[GW (G₀W₀@PBE)] cubic boron monophosphide, ε = -3% along [111], all other strain components zero: theoretical Eg^dir = 3.999 eV; vs measured: BP (F-43m): smallest direct gap = 4.25 eV (film, photo- and electroreflectance)
[PBE0@PBE] AlBNP [R3m], +4.5% [1-100]/[0001] shear strain: theoretical Eg^dir = 3.168 eV
[HSE06@PBE] NaCl-type lithium iodide, (001)-plane biaxial strain: +1.5%: theoretical Eg^dir = 5.331 eV; vs measured: unstrained LiI (Fm-3m): optical gap = 5.94 eV (lowest exciton peak)
[HSE06@PBE] AlBAs2 [P-4m2]: theoretical Eg^dir = 1.376 eV
[HSEsol] GaAlN2 [R3m], (11-20) surface, 4.7 Å film: theoretical Eg^dir = 2.608 eV
[PBE] defect chalcopyrite zinc indium selenide: theoretical Eg^dir = 0.986 eV; vs measured: smallest direct gap = 1.82 eV (thiogallate, 300 K, optical)
[PBE0@PBE] MgGeN2 [R3m], +0.75% biaxial strain in the (0001) plane: theoretical Eg^dir = 1.999 eV; vs measured: MgGeN2 (Pna21): band gap = 4.28 eV (film, optical transmittance)
[HSE06@PBE] SnSi2O6 [C2], (100)-plane biaxial strain: -1.2%: theoretical Eg^dir = 5.453 eV
[GW (G₀W₀@PBEsol)] Ca3CdO4 (calcium cadmium oxide) [Cmmm], ε = -1.5% along [100], all other strain components zero: theoretical Eg^dir = 4.542 eV
[RPBE] KTaO3 (potassium metatantalate) [Pm-3m], (001)-plane biaxial strain: +2.4%: theoretical Eg^dir = 2.773 eV; vs measured: unstrained KTaO3 (Pm-3m): smallest direct gap = 4.35 eV (single crystal, spectroscopic ellipsometry)
[r²SCAN] ordered AlP0.75As0.25 [P-4m2]: theoretical Eg^dir = 1.835 eV
[GW (G₀W₀@PBE)] w-aluminium nitride, at 10 gigapascals: theoretical Eg^dir = 6.087 eV; vs measured: AlN (P63mc) at ambient pressure: band gap = 6.02 eV (298 K, direct)
[revPBE] ZnO [F-43m], -3% uniaxial strain along [111]: theoretical Eg^dir = 0.608 eV; vs measured: unstrained ZnO (zinc blende, F-43m): band gap = 3.27 eV
[r²SCAN] Sc2AsPO8 [I-4m2]: theoretical Eg^dir = 4.458 eV
[LDA] α-potassium acid fluoride: theoretical Eg^dir = 7.387 eV
[HSE06] ordered AlSe0.75S0.25 [P3m1]: theoretical Eg^dir = 3.069 eV
[GW (G₀W₀@PBEsol)] niningerite (magnesium monosulfide), ε = +3% along [110], all other strain components zero: theoretical Eg^dir = 4.757 eV
[HSE06@PBE] α-germanium(II) telluride [R3m], at 1 gigapascals: theoretical Eg^dir = 0.944 eV
[WC] K2PdBr4 (dipotassium tetrabromopalladate) [P4/mmm], +3% [001] uniaxial strain: theoretical Eg^dir = 1.242 eV; vs measured: unstrained K2PdBr4 (P4/mmm): optical gap = 1.82 eV (single crystal, 8 K, optical absorption)
[AM05] Ba2AlNbO6 [Fm-3m]: theoretical Eg^dir = 2.970 eV
[LDA] Zn2Pb3S3Se2 [R3m], at the lattice parameters of Cd3Zn2S3Se2 (remark: doubtful: a control may not isolate what it is meant to, or may not be quite as described): theoretical Eg^dir = 0.633 eV
[GW (G₀W₀@PBE)] villiaumite (sodium fluoride), (001)-plane biaxial strain: +0.5%: theoretical Eg^dir = 10.51 eV; vs measured: unstrained NaF (Fm-3m): band gap = 11.9 eV
[PBE0] ordered AlP0.5Sb0.5 [P-4m2]: theoretical Eg^dir = 1.897 eV
[HSE06] AlSb (aluminium antimonide) [F-43m], -1.5% [110] uniaxial strain: theoretical Eg^dir = 2.314 eV; vs measured: unstrained AlSb (F-43m): smallest direct gap = 2.21 eV (298 K)
[HSE06@PBE] Ga8PAs6Sb [Pmm2], biaxially strained by +2% in the (001) plane, cell otherwise fixed: theoretical Eg^dir = 0.767 eV
[HSE06@PBE] SnHf3O8 [P3m1], +1.6% biaxial strain in the (0001) plane: theoretical Eg^dir = 5.546 eV
[revPBE] cubic boron monoarsenide, (001)-plane biaxial strain: +1.5%: theoretical Eg^dir = 3.023 eV; vs measured: unstrained BAs (F-43m): smallest direct gap = 4.12 eV (298 K, ellipsometry)
[PW91] HgMg2SSe2 [I-4m2]: theoretical Eg^dir = 1.164 eV
[PBE0] wurtzite Si0.5Ge0.5 [P6_3mc], biaxially strained by +4.5% in the (0001) plane, cell otherwise fixed: theoretical Eg^dir = 1.053 eV
[PBEsol] TiSiO4 (titanium orthosilicate) [Cmmm]: theoretical Eg^dir = 1.077 eV
[HSE06] YAuO2 (yttrium gold oxide) [P6_3/mmc], at the lattice parameters of ScAuO2: theoretical Eg^dir = 2.921 eV
[r²SCAN] ordered AlP0.5As0.5 [P-4m2], (001)-plane biaxial strain: +2%: theoretical Eg^dir = 1.626 eV